Computed values

1. B2Fe2Th in Fddd: PBEsol, harmonic, at constant volume vibrational heat capacity at 298 K from PBEsol harmonic phonon calculations 97.5 J/(mol K)
2. CrTiN2 in R-3m: PBEsol, harmonic, at constant volume vibrational heat capacity at 298 K from PBEsol harmonic phonon calculations 74.4 J/(mol K)
3. FeZn2 in Cmcm: PBEsol, harmonic, at constant volume vibrational heat capacity at 298 K from PBEsol harmonic phonon calculations 70.5 J/(mol K)
4. N2V3 in Pmn21: PBEsol, harmonic, at constant volume vibrational heat capacity at 298 K from PBEsol harmonic phonon calculations 91.0 J/(mol K)
5. wurtzite magnesium selenide (MgSe): PBEsol, harmonic, at constant volume vibrational heat capacity at 298 K from PBEsol harmonic phonon calculations 46.0 J/(mol K); vs measured: MgSe (rock salt, Fm-3m): heat capacity = 47.98 J/(mol K) (298 K)
6. CdCo5In10 in P2/m: PBEsol, harmonic, at constant volume vibrational heat capacity at 298 K from PBEsol harmonic phonon calculations 382 J/(mol K)
7. monoclinic HfO2 in P21/c: PBEsol, harmonic, at constant volume vibrational heat capacity at 298 K from PBEsol harmonic phonon calculations 56.7 J/(mol K); vs measured: heat capacity = 60.3 J/(mol K) (298.15 K, evaluated compilation)
8. GaLi5Ni4O12Ti2 in C2: PBEsol, harmonic, at constant volume vibrational heat capacity at 298 K from PBEsol harmonic phonon calculations 468 J/(mol K)
9. LaHg3 in P63/mmc: PBEsol, harmonic, at constant volume vibrational heat capacity at 298 K from PBEsol harmonic phonon calculations 98.8 J/(mol K)
10. PPd3 in Pnma: PBEsol, harmonic, at constant volume vibrational heat capacity at 298 K from PBEsol harmonic phonon calculations 92.4 J/(mol K)
11. As2BaPd2 in P4/mmm, element: Ba: PBEsol, harmonic, at constant volume vibrational heat capacity at 298 K from PBEsol harmonic phonon calculations 120.5 J/(mol K); vs measured: heat capacity = 124 J/(mol K) (300 K, relaxation calorimetry)
12. Hf2ScSn in Cmcm, element: Sc: PBEsol, harmonic, at constant volume vibrational heat capacity at 298 K from PBEsol harmonic phonon calculations 96.4 J/(mol K)
13. CsFr2H3 in P-3m1, element: H: PBEsol, harmonic, at constant volume vibrational heat capacity at 298 K from PBEsol harmonic phonon calculations 124.8 J/(mol K)
14. ZnTeO4 in P2/c, element: Te: PBEsol, harmonic, at constant volume vibrational heat capacity at 298 K from PBEsol harmonic phonon calculations 113.4 J/(mol K)
15. RaZn7Sc16O32 in P-43m: PBEsol, harmonic, at constant volume vibrational heat capacity at 298 K from PBEsol harmonic phonon calculations 1098 J/(mol K)
16. LaO6SbTi in P312: PBEsol, harmonic, at constant volume vibrational heat capacity at 298 K from PBEsol harmonic phonon calculations 172.8 J/(mol K)
17. Mg6ZrS8 in Fm-3m: PBEsol, harmonic, at constant volume vibrational heat capacity at 298 K from PBEsol harmonic phonon calculations 339 J/(mol K)
18. černýite (copper cadmium tin sulphide) (Cu2CdSnS4), element: Sn: PBEsol, harmonic, at constant volume vibrational heat capacity at 298 K from PBEsol harmonic phonon calculations 183.2 J/(mol K)
19. HT-lithium cobalt dioxide (LiCoO2): PBEsol, harmonic, at constant volume vibrational heat capacity at 298 K from PBEsol harmonic phonon calculations 72.0 J/(mol K); vs measured: heat capacity = 71.56 J/(mol K) (298.15 K, adiabatic calorimetry)
20. CuGeRu5V3 in R3m, element: Ge: PBEsol, harmonic, at constant volume vibrational heat capacity at 298 K from PBEsol harmonic phonon calculations 231 J/(mol K)
21. NbRuSi2 in Pnma: PBEsol, harmonic, at constant volume vibrational heat capacity at 298 K from PBEsol harmonic phonon calculations 87.2 J/(mol K)
22. WB (tungsten monoboride) in Pnma: PBEsol, harmonic, at constant volume vibrational heat capacity at 298 K from PBEsol harmonic phonon calculations 37.4 J/(mol K); vs measured: WB (I41/amd): heat capacity = 33.52 J/(mol K) (298.16 K)
23. Au5K in P6/mmm, element: Au: PBEsol, harmonic, at constant volume vibrational heat capacity at 298 K from PBEsol harmonic phonon calculations 146.4 J/(mol K)
24. Hf6CoSb2 in P-62m, element: Co: PBEsol, harmonic, at constant volume vibrational heat capacity at 298 K from PBEsol harmonic phonon calculations 216.9 J/(mol K)
25. CsCl-type sodium fluoride (NaF): PBEsol, harmonic, at constant volume vibrational heat capacity at 298 K from PBEsol harmonic phonon calculations 46.0 J/(mol K); vs measured: NaF (Fm-3m): heat capacity = 46.8 J/(mol K) (298 K)